Simulation summary

CuV4O11 in Cm by DFT (r2SCAN) (remark: has imaginary modes; without LO-TO splitting) => highest zone-center phonon frequency 1006 cm-1
YNi$_3$Cu$_2$ in No. 191 by hybrid DFT (HSE06) (remark: without LO-TO splitting) => highest zone-center phonon frequency 301 cm-1
Na$_2$CdZnF$_6$ in No. 225 by hybrid DFT (HSE06) (remark: without LO-TO splitting) => highest zone-center phonon frequency 554 cm-1
FeGa$_2$Si in No. 194, -3.6% biaxial strain in the (0001) plane by PET-OMat-S (machine-learned potential) (remark: without LO-TO splitting) => highest zone-center phonon frequency 440 cm-1
Sc$_2$S in No. 164, +3.6% uniaxial strain along [1-100] by DFT (r2SCAN) (remark: without LO-TO splitting) => highest zone-center phonon frequency 332 cm-1
BaSrAgBi in No. 216, +3% biaxial strain in the (111) plane by PET-OMAD-S (machine-learned potential) (remark: without LO-TO splitting) => highest zone-center phonon frequency 100 cm-1
LiSO$_3$F in No. 12 by r2SCAN+rVV10 (remark: without LO-TO splitting) => highest zone-center phonon frequency 1338 cm-1
Cd3HgSe4 in R3m by hybrid DFT (HSE06) (remark: without LO-TO splitting) => highest zone-center phonon frequency 194 cm-1
AgInSTe in No. 9 by MACE-MPA-0 (machine-learned potential) (remark: without LO-TO splitting) => highest zone-center phonon frequency 276 cm-1
ScTaRuIn in P4mm by BEEF-vdW (remark: without LO-TO splitting) => highest zone-center phonon frequency 216 cm-1
beta-GaN, +2% biaxial strain in the (110) plane by DFT-PBEsol (remark: without LO-TO splitting) => highest zone-center phonon frequency 522 cm-1; vs experiment: unstrained GaN (F-43m): highest zone-centre phonon 552 cm⁻¹
FeNiCu$_2$ in No. 119 by DFT-PBEsol (remark: without LO-TO splitting) => highest zone-center phonon frequency 279 cm-1
C$_6$H$_2$NF$_5$ in No. 9 by r2SCAN+rVV10 (remark: without LO-TO splitting) => highest zone-center phonon frequency 3672 cm-1
zinc-blende GaAs in F-43m by r2SCAN+rVV10 (remark: without LO-TO splitting) => highest zone-center phonon frequency 269 cm-1; vs experiment: highest zone-centre phonon 269 cm⁻¹ (far-infrared ellipsometry)
Zn(N$_3$)$_2$ in No. 5 by DFT (r2SCAN) (remark: without LO-TO splitting) => highest zone-center phonon frequency 2230 cm-1
γ''-NbNi3 in I4/mmm by DFT (r2SCAN) (remark: without LO-TO splitting) => highest zone-center phonon frequency 243 cm-1